Computed values

Experimentally, PdB2O4 (I-42d) has a volume of 9.24 Å³/atom (diffraction). r2SCAN0 gives PdB2O4 (I-42d) an atomic volume of 9.1 Å³/atom.

r2SCAN+rVV10 gives ScInTe3 (Cmc2_1) an atomic volume of 33.0 Å³/atom.

PBEsol+D3(BJ) gives Cu2InAlO4 (P2/m) (at 4.5 GPa) an atomic volume of 11.2 Å³/atom.

LAK gives Ta2MoGe2Si4 (C2) (6 GPa) an atomic volume of 14.5 Å³/atom.